compound	symmetry	system	experiment	functional	remark	result
LuTiNO2	I212121	-	-	DFT (r2SCAN)	-	V/N 11.2 Å³/atom
La2Ni3RhSn4	P-4m2	-	-	DFT (r2SCAN)	-	E_f -0.63 eV atom⁻¹
C19H15N3OS	P21	-	-	r2SCAN+rVV10	-	m*_DOS (electrons) 6.1 m_e; effective density of states at the conduction band edge at 300 K 3.8e+20 per cm³; energy separation to the next conduction band 0.00 eV; hole effective mass mh* 12 m_e; mdh* 11 m_e; hole effective density of states (Nv) at 300 K 8.9e+20 per cm³
CH7NO	Pbca	-	-	r2SCAN+rVV10	-	C 2p PDOS per atom integrated over occupied states 3.0; barycentre of the filled part of the C 2p band referenced to the valence band edge Ev -4.62 eV; H 1s PDOS per atom integrated over occupied states 0.6; barycentre of the filled part of the H 1s band referenced to the valence band edge Ev -5.53 eV; O 2p PDOS per atom integrated over occupied states 4.9; barycentre of the filled part of the O 2p band referenced to the valence band edge Ev -3.07 eV
Tm(OH)2Cl	Pnma	-	volume 11.57 Å³/atom (140 K, diffraction)	r2SCAN+rVV10	-	V/N 11.2 Å³/atom
InAlTe3 (indium aluminum telluride)	Cc	at 300 K	-	r2SCAN+rVV10	-	phonon frequency below which 50% of the heat is carried 26 cm-1; phonon frequency below which 90% of the heat is carried 53 cm-1
BaSrNi2O6 (barium strontium nickel oxide)	P-6m2	-	-	r2SCAN with the gap of HSE06, with independent particles	-	thin-film extinction coefficient (k) at λ = 193 nm 1.17; film RI at 193 nm 1.66; thickness needed to block 193 nm light to OD 3 91 nm
PbMo6Se8 Chevrel phase	-	-	-	DFT (r2SCAN)	-	E_f -0.61 eV atom⁻¹
Cs3B6H12Se4Br	P63mc	hydrogen self-interstitial, in equilibrium with the phases into which the crystal would decompose	-	r2SCAN with HSE06 band edges	-	defect formation energy ΔHD,q (q = +1, EF = EV) -0.89 eV; defect formation energy ΔHD,q (q = 0, EF = EV) 1.74 eV; defect formation energy ΔHD,q (q = -1, EF = EV) 3.91 eV
TiS3	P21/m	-	-	DFT (PBEsol)	-	E_f -1.06 eV atom⁻¹
cubic AlP(111)B grown on cubic AlAs(111)A, lattice match 3	-	-	-	r2SCAN+rVV10 with dielectric-dependent hybrid r2SCAN band edges	not checked against measurements	barrier height for holes going from AlP to AlAs -0.68 eV; barrier height for electrons going from AlAs to AlP -0.37 eV
intermetallic RuGa2Al6	P-62m	-	-	hybrid DFT (HSE06)	-	V/N 16.0 Å³/atom
Ca2AlVO6 (calcium aluminum vanadium oxide)	C2/m	-	-	DFT (r2SCAN)	-	effective mass of electrons 1.60 m_e
VB4O7	Cmcm	at 300 K	-	r2SCAN+U	-	lattice thermal conductivity (kL) 31 W/m-K; lattice thermal conductivity without isotope scattering 31 W/m-K; lattice thermal conductivity at a grain size of 100 nm 15 W/m-K; thermal diffusivity α (lattice only) 11 mm²/s; isochoric heat capacity per unit volume 2.69 MJ/(m³ K); specific-heat-weighted anharmonic phonon linewidth in percent of frequency 0.70
PuTeBr	Cmcm	-	-	r2SCAN+rVV10	-	me* along c 2.7 m_e; electron effective mass along a 8.0 m_e
intermetallic SrEu3Mg4	P4/mmm	-	-	DFT (PBEsol)	-	electronic density of states near the Fermi level (within about 0.2 eV) 1.487 states/eV per atom; DOS spin polarization near EF 52.18 %; Hill-averaged shear modulus GH 15.79 GPa; Young's modulus E in the Hill approximation 38.92 GPa; elastic constant C11 54.37 GPa; elastic constant C12 -1.33 GPa
intermetallic NiPtZn	Cm	-	-	DFT (r2SCAN)	-	average Bader charge of Ni 0.17 e; average Bader charge of Pt -0.74 e; average Bader charge of Zn 0.57 e
Pb2CaAsBr2Cl	P4/mmm	on the lattice of Pb2CaSbBr2Cl	-	PET-OMAD-S (machine-learned potential)	-	lowest zone-centre optic mode frequency (negative when imaginary) -42.95 cm-1
NaTl2GaF6 (sodium thallium gallium fluoride)	Fm-3m	-	-	DFT (r2SCAN)	-	formation energy relative to the convex hull 0.0 meV/atom; cohesive energy 3.95 eV atom⁻¹; mass density 6.89 g cm⁻³; spin-orbit-corrected formation energy per atom -2.579 eV atom⁻¹
intermetallic MoCo	P4/mmm	double counting: fixed, bands: r2scan, kelvin: 600	-	r2SCAN+DMFT at 600 K with a fixed double counting	-	magnetic-ion contribution to the states at the poorer edge of the DMFT gap (0 if there is no gap or a wide band sets it) 0.00 %
Zr4Ga3	P6/mmm	-	-	DFT (r2SCAN)	-	density of states at the Fermi level 0.35 per eV per atom
intermetallic LaFe4Al8	I4/mmm	-	-	DFT (r2SCAN)	-	V/N 15.3 Å³/atom
NaLiCdTiO4	I-4	-	-	DFT (r2SCAN)	-	lowest zone-centre optic mode frequency (negative when imaginary) 141.6 cm-1; mean high-frequency relative permittivity 3.374; direction-averaged n(0) 1.837; Δn (ne − no) 0.057
hexagonal Sm(0001)/monoclinic ZnSiO3(110) junction	-	-	-	r2SCAN+rVV10	-	smallest cross-interface atomic separation 2.34 angstrom; interface dipole -1.58 eV